Simulation summary

formula & symmetry & case & method & remark & result & measured \\
\hline
LaCoAl4 & Pmma & - & r2SCAN & - & temperature coefficient of resistance (TCR) at 300 K 0.38 % per K; 77 K resistivity 8.3 uOhm cm; electrical resistivity ρ at 300 K of a 8 nm wire oriented along the most favourable of the three axes 110 uOhm cm; current-weighted electron mean free path at 300 K 16 nm; Drude relaxation time at 300 K 29 fs; carrier thermal conductivity at 300 K according to the Wiedemann–Franz law 12 W/m-K & - \\
monoclinic Al$_4$GeO$_8$ & C2/m, No. 12 & - & Boltzmann equation in the hybrid HSE06 & - & wave-like tunneling fraction of κ$_L$ at 300 K from the Boltzmann transport equation with HSE06 1.85 %; anisotropy factor κ$_{lat}$(max)/κ$_{lat}$(min) at T = 300 K from the BTE with the HSE06 hybrid functional 2.55; smallest eigenvalue of κ$_{lat}$ (HSE06, phonon BTE, T = 300 K) 15.95 W/m-K; average fractional linewidth Γ/ω at T = 300 K from the HSE06 phonon BTE 0.85 %; orientation-averaged phonon thermal conductivity at 300 K calculated with the HSE06 hybrid functional 26.5 W/m-K & - \\
triclinic C$_{26}$H$_{28}$Cl$_2$CuN$_4$Se$_4$ & P$\bar{1}$, No. 2 & - & r²SCAN+rVV10 & - & copper electric field gradient (V$_{zz}$) -6.26 ×10²¹ V/m²; Cu-site field-gradient asymmetry parameter 0.02; unsigned quadrupole coupling constant (QCC) of Cu 33.3 MHz; highest-frequency Cu NQR line 16.6 MHz; chlorine electric field gradient (V$_{zz}$) 12.8 ×10²¹ V/m²; Cl-site field-gradient asymmetry parameter 0.25 & - \\
trigonal diniobium carbide (Nb$_2$C) & P$\bar{3}$m1, No. 164 & biaxial ε$_∥$ = +2.4%, (10$\bar{1}$0) plane & HSE06 & - & lowest optical-branch frequency at the BZ center (negative for an imaginary mode) 148.7 cm⁻¹ & - \\
rhombohedral Fe$_3$GaLi$_4$O$_8$ & R$\bar{3}$m, No. 166 & - & r²SCAN+U & - & site-averaged Fe spin moment (incl. induced contributions) 5 Bohr magnetons & - \\
Sr2Zn2O2TeS & P3m1 & - & HSE06+SOC & - & ratio of electrical conductivity to relaxation time at 900 K without doping 0.0014 ×10¹⁸ per Ω m s & - \\
tetragonal Ge$_2$RhSiSr & I4mm, No. 107 & - & SevenNet-0 (machine-learned potential) & without LO-TO splitting & highest phonon wavenumber at q = 0 (without LO–TO splitting) 337 cm⁻¹ & - \\
BiNbO4 & C2/c & -0.75% biaxial strain in the (010) plane & HSE06 & - & d$_{max}$ from O to its first coordination shell 1.917 Å; (010) out-of-plane strain 0.690 % & - \\
orthorhombic BNTi$_2$ & Cmcm, No. 63 & - & r2SCAN & - & volume per atom 10 Å^3/atom & - \\
SnSb & I4mm & - & r²SCAN+rVV10 & - & Fermi-level density of states g(E$_F$) in the presence of SOC 0.31 per eV per atom & - \\
orthorhombic Cu$_2$S$_3$Si & Cmc2$_1$, No. 36 & - & r2SCAN & - & upper bound on the polarization switching barrier 189 meV/atom; potential-well depth of the polar phase (upper limit) 189 meV/atom; intrinsic coercive field E$_c$ (upper bound) 43.3 MV/cm; nonpolar reference energy per atom above the polar state 189 meV/atom & - \\
monoclinic Al$_2$Ga$_2$O$_3$Te$_3$ & Cm, No. 8 & - & HSE06 & - & calculated band gap 0.0 eV & - \\
FeAl6Ge2 & P-62m & neutral Ge vacancy, Ge-rich & r2SCAN & - & defect formation energy (no ionic relaxation) 1.75 eV & - \\
trigonal FeMn$_2$O$_9$Sr$_3$ & P$\bar{3}$m1, No. 164 & - & r²SCAN+U & - & site-projected magnetic moment of Mn 2.66 Bohr magnetons; site-projected magnetic moment of Fe 3.86 Bohr magnetons & - \\
orthorhombic Cu$_5$LaMg$_7$ & Imm2, No. 44 & - & r2SCAN & - & PDOS(E$_F$) of lanthanum 5d orbitals per eV per atom of La 1.91; PDOS(E$_F$) of lanthanum 4f orbitals per eV per atom of La 0.10; PDOS(E$_F$) of copper 3d orbitals per eV per atom of Cu 0.088 & - \\
orthorhombic PtScZn$_2$ & Pmmn, No. 59 & - & r2SCAN & - & mean imaginary part of the interband dielectric function from 800 to 2500 nm 14 & - \\
hexagonal AlNi$_2$Si & P6$_3$/mmc, No. 194 & - & r2SCAN & - & volume per atom 12 Å^3/atom & - \\
Co3NiO8 & R-3m & - & PBEsol+DMFT & - & maximum dynamically screened moment of a d shell in the paramagnetic state 0.677 Bohr magnetons; largest instantaneous d-shell magnetic moment 1.558 Bohr magnetons; ratio of the quasiparticle effective mass to the band mass 1.867 & - \\
hexagonal Ba$_5$Cl$_2$O$_9$Ta$_2$ & P6$_3$/mmc, No. 194 & - & r2SCAN & - & formation energy per atom -3.2 eV/atom & - \\
triclinic RaAl$_2$(CO$_3$)$_2$(OH)$_4$·3H$_2$O & P$\bar{1}$, No. 2 & - & r²SCAN+rVV10 & - & formation energy per atom -1.8 eV/atom & - \\
Cs3Y2USe6 & C2/m & - & HSE06 & - & calculated smallest direct gap 1.22 eV & - \\
orthorhombic zirconium disilicide (ZrSi$_2$) & Pnma, No. 62 & Vac$_{Zr}^{×}$ center, Zr-rich & r2SCAN & - & defect formation energy 4.8 eV & - \\
hexagonal Cu$_3$Zn & P6$_3$/mmc, No. 194 & - & r2SCAN & - & unit-cell parameter a 5.128 Å; c-axis lattice parameter 4.193 Å & - \\
monoclinic IrMnO$_6$ & C2, No. 5 & - & r²SCAN+rVV10 & - & average Bader charge of Mn 2.01 e; average Bader charge of Ir 2.46 e; average Bader charge of O -0.74 e & - \\
orthorhombic Cu$_2$S$_2$Se$_2$SnZn & Fmm2, No. 42 & - & r2SCAN & may be too low, without LO-TO splitting & phonon cutoff frequency 328 cm⁻¹ & - \\
hexagonal NiPbSc & P$\bar{6}$2m, No. 189 & - & r2SCAN & - & mean imaginary part of the interband dielectric function from 800 to 2500 nm 26 & - \\
(11$\bar{2}$) monoclinic CuNaS$_2$ surface & P2$_1$/c, No. 14 & - & r²SCAN+rVV10 & may be polar & surface energy σ 0.5 J m-2 & - \\
orthorhombic AlBN$_2$ & Pca2$_1$, No. 29 & - & r2SCAN & - & effective mass of electrons 0.69 m0 & - \\
monoclinic Cd$_3$K$_2$O$_4$ & C2/c, No. 15 & - & r²SCAN shifted to the HSE06 gap & - & calculated energy difference ΔE (absorption onset minus band gap) 0.04 eV; absorption threshold for vertical transitions at α = 10 μm⁻¹ 2.95 eV; direct-transition absorption coefficient α(589 nm) 0.47 per μm; maximum theoretical PV efficiency for a 0.5-micrometer-thick absorber (direct absorption only) 19.4 % & - \\
3R-tungsten diselenide & - & - & r²SCAN and r²SCAN+rVV10 & - & ordinary refractive index 3.802; n$_c$ 2.513 & WSe2 (P63/mmc): refractive index = 3.99 (at 1550 nm, in the basal plane, spectroscopic ellipsometry), refractive index = 4.5 \\
CoAuO2 & R-3m & - & r²SCAN+U & - & vibrational frequency with the highest IR intensity 603 cm⁻¹; absolute infrared intensity of the most intense band 1248 km/mol; total infrared intensity 1481 km/mol; wavenumber of the highest-lying longitudinal polar phonon 699 cm⁻¹ & - \\
rhombohedral InN$_2$Sc & R$\bar{3}$m, No. 166 & - & r2SCAN & without LO-TO splitting & highest phonon wavenumber at q = 0 (without LO–TO splitting) 598 cm⁻¹ & - \\